Calculated properties

Ti₆PtGe (F4₁32, cubic) | DFT-r2SCAN | volume 16 Å³/atom
GdBiSe₃ (Pnma, orthorhombic) | r²SCAN+rVV10 | density 7.18 g/cm³ | energy above competing phases 102 meV/atom | cohesive energy 4.19 eV/atom
HfS₃ (P2₁/m, monoclinic), nanosheet, number of layers: 2 | PET-OMat-S+D3(BJ) (machine-learned potential) | cleavage energy 0.4 J/m2
AcPtP (P6₃/mmc, hexagonal) | DFT-HSE06 | formation energy -1.5 eV/atom
Sr2Be3O5 (P-6), no spin | DFT-r2SCAN | formation energy -3.0 eV/atom
Sc₂BAlN₄ (R3m, rhombohedral) | DFT-PBE | formation energy -0.8 eV/atom
zinc-blende AlP (F-43m), +3% uniaxial strain along [001], other dimensions held | DFT-PBEsol (remark: without LO-TO splitting) | highest zone-center phonon frequency 422 cm-1; vs experimental value: unstrained AlP (zincblende, F-43m): zone-centre TO phonon = 439.4 cm⁻¹ (single crystal)
K₄ZnAs₂ (R3̄m, rhombohedral) | DFT-r2SCAN | volume 36 Å³/atom; vs experimental value: volume = 36.67 Å³/atom (293 K, diffraction)
HfVMoC₂ (R3m, rhombohedral), keeping the TiVMoC₂ lattice | DFT-PBEsol | computed band gap 0.0 eV
Ca₆La₆O₃(BO₃)₈ (P6̄2m, hexagonal) | DFT-HSE06 | computed band gap 6.1 eV
PbInF₇ (P2₁, monoclinic) | r²SCAN+rVV10 | density-of-states mass of the electrons 0.48 mₑ | electron mass in the lightest direction 0.47 mₑ | electron mass in the heaviest direction 0.51 mₑ | electrons' distance to the next band at their edge 1.81 eV | density-of-states mass of the holes 15.16 mₑ | hole mass in the lightest direction 13.06 mₑ
KFe(CN)₃ (Fm3̄m, cubic) | r²SCAN+rVV10 | computed least direct gap 2.99 eV
marcasite-type RuSb2 (Pnnm) | r²SCAN+rVV10 | formation energy -0.3 eV/atom; vs experimental value: formation enthalpy = -50.4 kJ/mol, or -0.174 eV per atom (by direct synthesis calorimetry)
Cs₂PdTe₂ (Immm, orthorhombic) | DFT-r2SCAN | net magnetic moment 0.0 μB/atom
Ag₂Sn (R3̄m, rhombohedral) | DFT-PBEsol | formation energy 0.0 eV/atom
Bi₂Sb₂SeTe₅ (Pm, monoclinic), nanosheet, number of layers: 2 | DFT (LDA) | cleavage energy 0.3 J/m2
Sr₃SnGeN₂ (P2₁/m, monoclinic) | r²SCAN+rVV10 | net magnetic moment 0.0 μB/atom
Ba₄Fe₄O₉ (Fmmm, orthorhombic) | DFT-r2SCAN | net magnetic moment 0.0 μB/atom
clinopyroxene CaMnGe₂O₆ | DFT-r2SCAN | net magnetic moment 0.0 μB/atom
Li₂Mg₂Mn₃As₄ (I4̄2m, tetragonal) | DFT-r2SCAN | density 3.94 g/cm³ | cohesive energy 3.18 eV/atom
Fe₂Si (I4/mmm, tetragonal), Ga at the Si position (Ga(Si)), substitution level 1/9 | DFT-PBEsol | lattice constant a 2.665 Å | lattice constant c 8.846 Å | mean distance from the doped site to its 8 nearest neighbours 2.407 Å | change in volume per atom 0.836 %
(010) NiB surface (Cmcm, orthorhombic), spin-paired calculation | DFT-r2SCAN | work function 5.1 eV
L10 PtZn, at 5 GPa | DFT-r2SCAN | density of states within about 0.2 eV of the Fermi level 0.200 states/eV per atom | mean Fermi velocity 12.02 10⁵ m/s
TlLaCdSe₃ (Cmcm, orthorhombic) | DFT-r2SCAN | volume 31 Å³/atom